Q: What does r2SCAN meta-GGA give for Th2N2Se (space group P-3m1)?
A: The bulk modulus B is 123 GPa.

Q: What does r2SCAN meta-GGA give for AuPtTaMg (space group P4mm) (3 + 3 superlattice)?
A: The bulk modulus B is 155 GPa.

Task: estimate the r2SCAN meta-GGA result for Dy5Co19P12 (space group P-62m).
Answer: bulk modulus B 198 GPa

Q: What does r2SCAN meta-GGA give for TiLaOSe2 (space group C2/m)?
A: The bulk modulus B is 93 GPa.

Q: What does r2SCAN+U give for Rb7EuFe6O34P8 (space group P-1)?
A: The bulk modulus B is 51 GPa.

Q: What does r2SCAN meta-GGA give for AlPt7Sr2As3 (space group I-4m2)?
A: The bulk modulus B is 137 GPa.

Q: What does r2SCAN meta-GGA give for RhLi3H4 (space group Cmcm)?
A: The bulk modulus B is 42 GPa.

Q: What does PET-OMat-S (machine-learned potential) give for CuAuBa (space group P-6m2)?
A: The bulk modulus B is 44 GPa.

Q: What does DFT (PBEsol) give for FeNb5 (space group Cmmm)?
A: The bulk modulus B is 198 GPa.

Task: estimate the DFT (PBEsol) result for Al4CuAg (space group P4/mmm).
Answer: bulk modulus B 97 GPa

Q: What does DFT (PBEsol) give for Ga2Al3As3Sb2 (space group Imm2)?
A: The bulk modulus B is 62 GPa.

Task: estimate the r2SCAN meta-GGA result for Au8Sc (space group I4/mmm).
Answer: bulk modulus B 142 GPa

Task: estimate the r2SCAN+rVV10 result for SrGeSe2 (space group C2/c).
Answer: bulk modulus B 36 GPa

Task: estimate the r2SCAN meta-GGA result for Pd5Nb (space group Cmmm).
Answer: bulk modulus B 196 GPa

Q: What does r2SCAN+rVV10 give for CdTe (space group P63/m)?
A: The bulk modulus B is 30 GPa.
Experimentally, CdTe (zincblende, F-43m) has a bulk modulus of 42 GPa (powder, high-pressure XRD).

Task: estimate the r2SCAN+U result for V3Ca2O8 (space group C2/m).
Answer: bulk modulus B 132 GPa